Task: estimate the HSE06 result for AuInPdPt in F4̄3m, no. 216.
Answer: calculated band gap 0.00 eV

Q: What does SCAN+rVV10 give for Cl₆MgV₂ in C2/m, no. 12 (remark: not the ground state)?
A: The calculated band gap is 2.55 eV.

Q: What does rev-vdW-DF2 give for vacancy-ordered double perovskite cesium hexabromostannate(IV) in Fm3̄m, no. 225?
A: The calculated band gap is 1.05 eV.

When GePdYb (Imm2) is measured, the band gap is 0 eV (a metal, no gap).
Task: estimate the HSE06 result for GePdYb in Imm2, no. 44.
Answer: calculated band gap 0.00 eV

As measured, LiRh (P-6m2) has a band gap of 0 eV (a metal, no gap).
Task: estimate the HSE06 result for LiRh in P6̄m2, no. 187.
Answer: calculated band gap 0.00 eV

Q: What does HSE06 give for barium hexafluorostannate in Fm3̄m, no. 225?
A: The calculated band gap is 8.17 eV.

Task: estimate the HSE06 result for LiRhZrO4 in Imma.
Answer: calculated band gap 3.03 eV

Task: estimate the r2SCAN+rVV10 result for Bi₂Li₂Th in P3̄m1, no. 164.
Answer: calculated band gap 0.70 eV

Q: What does M06-HF give for C₂₇H₂₀OSe₂ in P1̄, no. 2?
A: The calculated band gap is 7.10 eV.

Task: estimate the HSE06 result for CaO₈P₂Zr in C2/m, no. 12.
Answer: calculated band gap 5.50 eV

Q: What does HSE06 give for F₆PbRbSc in Imma, no. 74?
A: The calculated band gap is 5.51 eV.

Q: What does HSE06 give for CuEuFS in P4/nmm, no. 129?
A: The calculated band gap is 2.19 eV.

Q: What does r2SCAN0 give for CrCuI₆Rb₂ in P3̄m1, no. 164 (remark: doubtful)?
A: The calculated band gap is 2.09 eV.

Q: What does HSE06 give for CdMgTe₂ in Pm, no. 6?
A: The calculated band gap is 2.11 eV.

Measurements on Cu2S3Si (Cc) find a band gap of 2.56 eV (powder).
Q: What does an optimally tuned hybrid with spin-orbit coupling give for monoclinic Cu₂S₃Si?
A: The calculated band gap is 2.64 eV.

Task: estimate the WC result for NaLiSn2I6 in R3.
Answer: calculated band gap 1.51 eV

Q: What does r²SCAN give for Co₂Cu₆NiPt₃ in C2/m, no. 12?
A: The calculated band gap is 0.00 eV.

Task: estimate the r²SCAN result for Ca₂Ga₄Ir₃Rh in P4̄m2, no. 115.
Answer: calculated band gap 0.00 eV

Q: What does HSE06 give for β-NaFeO2-type cadmium germanium nitride?
A: The calculated band gap is 2.26 eV.

Task: estimate the HSE12s result for Ba₂S₆SnTi in P4mm, no. 99 (-0.8% biaxial strain in the (001) plane).
Answer: calculated band gap 0.56 eV

Q: What does PBEsol+DMFT give for L10 MnPd (-1.5% uniaxial strain along [110])?
A: The calculated band gap is 0.00 eV.

Q: What does HSE06 give for Hf₄LaN₆ in Cmcm, no. 63?
A: The calculated band gap is 0.00 eV.

Task: estimate the HSE06 result for Dy₃Na₄ScTe₈ in R3̄m, no. 166 (remark: 4f levels left out).
Answer: calculated band gap 1.65 eV

Task: estimate the HSE06 result for CaNiSe₃Y in C2/m, no. 12.
Answer: calculated band gap 1.34 eV